Calculated properties

Cu<sub>6</sub>MnTaS<sub>8</sub> (No. 115) | r2SCAN | volume: 20 Å³/atom
LiCa<sub>4</sub>B<sub>3</sub>N<sub>6</sub> (No. 229) | HSE06 | volume: 13 Å³/atom; vs expt.: volume 12.86 Å³/atom (diffraction)